First-principles data

Formula; Space group; Functional; Remark; Result; lab value
trigonal Al2Cu; P-3m1; rVV10; -; "N(E) within ~0.2 eV of E_F 0.274 states/eV per atom; average electron speed at the Fermi level 9.632 10⁵ m/s"; -
tetragonal barium pernitride; I4/mmm; DFT (r2SCAN); -; "maximum local magnetic moment 0.24 Bohr magnetons; spontaneous magnetization 0.00 T; absolute spin polarisation at the Fermi level 0.0 %; lowest energy among non-FM spin configurations, referenced to FM -57.9 meV per magnetic atom"; -
orthorhombic GaLaRh2; Cmcm; DFT (PBE); -; net magnetic moment μ 0.00 μB per atom; -
orthorhombic MnNiGe; Pnma; DFT (r2SCAN); -; "calculated density 7.83 g/cc; cohesion energy 4.24 eV per atom; DOS(E_F) 0.45 per eV per atom"; -
LiAg2Si; Fm-3m; PET-OMAD-S (machine-learned potential); without LO-TO splitting; highest Γ-point phonon frequency 355 1/cm; -
Sr2AuGa3; P-6m2; DFT (r2SCAN); -; "calculated density 6.23 g/cc; E_hull (compound itself excluded from the hull) 16 meV atom⁻¹; DOS(E_F) 0.74 per eV per atom"; -
Ta2NbCN2; P3m1; DFT (PBEsol); -; "C33 834.5 GPa; C44 190.3 GPa; Drude plasma energy ħω_p averaged over directions 3.953 eV; in-plane Drude plasma frequency 4.731 eV; ħω_p,c 1.458 eV; orientation-averaged ρλ product 13.77 10⁻¹⁶ Ω m²"; -
Al2Si3C3N2; R3m; DFT (r2SCAN); -; net magnetic moment μ 0.00 μB per atom; -
tetragonal BiLu2O2; I4/mmm; DFT (r2SCAN); -; "calculated density 10.33 g/cc; E_hull (compound itself excluded from the hull) -49 meV atom⁻¹; cohesion energy 6.19 eV per atom; DOS(E_F) 0.11 per eV per atom"; -
tetragonal Cu4LiPd; P4/mmm; DFT (r2SCAN); -; net magnetic moment μ 0.00 μB per atom; -
triclinic C2O3Sc; P-1; r2SCAN+rVV10; -; "ν of the most intense IR absorption 1483 1/cm; IR intensity of the strongest mode 1892 km/mol per formula unit; volume-normalised total infrared band strength 92.72 km/mol per Å³; ratio of strongest-line to total infrared intensity (I_max/I_tot) 28 %; maximum zone-center phonon frequency without the nonanalytic correction 1833 1/cm"; -
trigonal rubidium hexafluorohafnate; P-3m1; DFT (r2SCAN); -; "calculated density 4.99 g/cc; E_hull (compound itself excluded from the hull) -21 meV atom⁻¹; cohesion energy 5.16 eV per atom"; -
tetragonal MgPu2Ru; I4/mmm; DFT (PBE); -; ΔE_f 0.12 eV per atom; -
K2NaNiF6; I4/mmm; r2SCAN+U; -; "calculated density 3.35 g/cc; E_hull (compound itself excluded from the hull) -25 meV atom⁻¹"; -
Li2NiFe3F12; P2; r2SCAN+U; -; ΔE_f -2.67 eV per atom; -
half-Heusler GePdTi; -; DFT-LDA; -; average volume per atom 16.5 A^3/atom; GePdTi (P-62m): volume 15.52 Å³/atom (293 K, diffraction)
Al4SnS4; Pa-3; DFT (r2SCAN); -; "calculated density 2.88 g/cc; E_hull (compound itself excluded from the hull) -26 meV atom⁻¹; cohesion energy 4.22 eV per atom"; -
LiAgPo; F-43m; r2SCAN+rVV10; -; net magnetic moment μ 0.00 μB per atom; -
MgO: MgO with 1 B and 2 H added, and 1 Mg removed, in charge state +1, structure 3ee235; -; DFT (r2SCAN); -; E − E_start -1.83 eV; -
tetragonal MgSiZn; P4/nmm; DFT (r2SCAN); -; "calculated density 3.77 g/cc; E_hull (compound itself excluded from the hull) 102 meV atom⁻¹; DOS(E_F) 0.24 per eV per atom"; -
hexagonal Cu2LiSn; P63/mmc; DFT (r2SCAN); -; "calculated density 7.00 g/cc; E_hull (compound itself excluded from the hull) 15 meV atom⁻¹; cohesion energy 3.34 eV per atom; DOS(E_F) 0.21 per eV per atom"; -
zinc-blende BP; F-43m; DFT (r2SCAN); -; "cell parameter a 4.532 Å; calculated density 2.982 g/cc; average nearest-neighbour interatomic distance 1.962 Å; minimum nearest-neighbour distance for B 1.962 Å"; a = 4.538 Å (zinc blende, single crystal, 100 K, single-crystal XRD), density 2.97 g/cm³ (cubic)
rhombohedral CHfNb; R3m; DFT (r2SCAN); -; "N(E) within ~0.2 eV of E_F 0.618 states/eV per atom; average electron speed at the Fermi level 4.101 10⁵ m/s; Drude plasma energy ħω_p averaged over directions 4.618 eV; in-plane Drude plasma frequency 4.291 eV; ħω_p,c 5.210 eV; orientation-averaged ρλ product 10.73 10⁻¹⁶ Ω m²"; -
orthorhombic CaZn2; Imma; r2SCAN+rVV10; -; net magnetic moment μ 0.00 μB per atom; -